First-principles data

According to DFT (r2SCAN), intermetallic PtCu₂₆ [Fm-3m] has a volume of 12 Å³/atom.

According to DFT (r2SCAN), intermetallic Hf₂Ni₂Pb [Cmmm] has a volume of 18 Å³/atom.

According to DFT (PBEsol), hcp Y [P63/mmc] has a volume of 31 Å³/atom. In experiments on it, the volume is 33.18 Å³/atom (diffraction).

According to MACE-MPA-0 (machine-learned potential), wurtzite InN [P63mc] has a volume of 16 Å³/atom. When it is measured, the volume is 15.39 Å³/atom (diffraction).

At the r2SCAN+rVV10 level, cesium potassium gold oxide (Cs₂KAuO) [Cmcm] shows a volume of 33 Å³/atom.

According to DFT (PBEsol), barium silver copper telluride (BaAg₂CuTe₃) [C2/m] has a volume of 26 Å³/atom.

According to GFN1-xTB (tight binding), cubic BAs [F-43m] (+1.5% biaxial strain in the (001) plane) has a volume of 13 Å³/atom. Measurements on unstrained BAs (F-43m) find a volume of 13.63 Å³/atom (diffraction).

At the DFT (r2SCAN) level, potassium lithium phosphide (KLi₂P) [Pmmn] shows a volume of 22 Å³/atom.

At the DFT (PBEsol) level, ζ′-SnAu₅ (+0.8% uniaxial strain along [0001]) shows a volume of 18 Å³/atom. In experiments on unstrained SnAu5 (R32), the volume is 17.88 Å³/atom (diffraction).

According to DFT (r2SCAN), niobium phosphide (NbP) [P-6m2] has a volume of 16 Å³/atom.

At the DFT (PBE) level, HoRhSn [P-62m] shows a volume of 21 Å³/atom. As measured, it has a volume of 20.66 Å³/atom (diffraction).

According to PET-MAD-S 1.6 (machine-learned potential), indium phosphide (InP) (+0.75% uniaxial strain along [001]) has a volume of 26 Å³/atom. Experimentally, unstrained InP (F-43m) has a volume of 25.03 Å³/atom (diffraction).

According to DFT (PBE), rubidium silver hafnium telluride (RbAgHfTe₃) [P2₁/m] has a volume of 34 Å³/atom. Experimentally, RbAgHfTe3 (P21/m) has a volume of 31.51 Å³/atom (diffraction).

According to DFT (r2SCAN), Cu2ZnSc2S5 [R3m] has a volume of 18 Å³/atom.

According to DFT (LDA), lead tin selenide (PbSnSe₂) [R-3m] has a volume of 27 Å³/atom.

At the r2SCAN+rVV10 level, KMnSb [P4/nmm] shows a volume of 29 Å³/atom. In experiments on it, the volume is 29.00 Å³/atom (diffraction).

According to hybrid DFT (HSE06), rock salt BaO has a volume of 21 Å³/atom.

According to Buckingham (force field), titanium oxide (TiO₂) [Pnma] (remark: doubtful: it relaxed to a cell whose proportions differ from the given one's by over 8%) has a volume of 17 Å³/atom. Experiment gives TiO2 (P42/mnm) a volume of 10.41 Å³/atom (diffraction).

According to DFT (r2SCAN), BaHF [P4₂/mmc] has a volume of 20 Å³/atom.

At the PET-OMAD-S (machine-learned potential) level, gallium phosphide (GaP) shows a volume of 20 Å³/atom. Experimentally, GaP (F-43m) has a volume of 20.24 Å³/atom (diffraction).

At the DFT (r2SCAN) level, intermetallic Nb₇Bi [Pm-3] shows a volume of 19 Å³/atom.

According to r2SCAN+rVV10, CdAgPS₄ [I-4] has a volume of 24 Å³/atom.

At the r2SCAN+rVV10 level, lead indium sulfide (PbIn₂S₄) [Fd-3m] shows a volume of 26 Å³/atom. In experiments on PbIn2S4 (Pnma), the volume is 22.13 Å³/atom (diffraction).

According to r2SCAN+D4, mercury molybdenum oxide (HgMoO₄) [C2/c] has a volume of 14 Å³/atom. As measured, HgMoO4 (C2/c) has a volume of 13.58 Å³/atom (diffraction).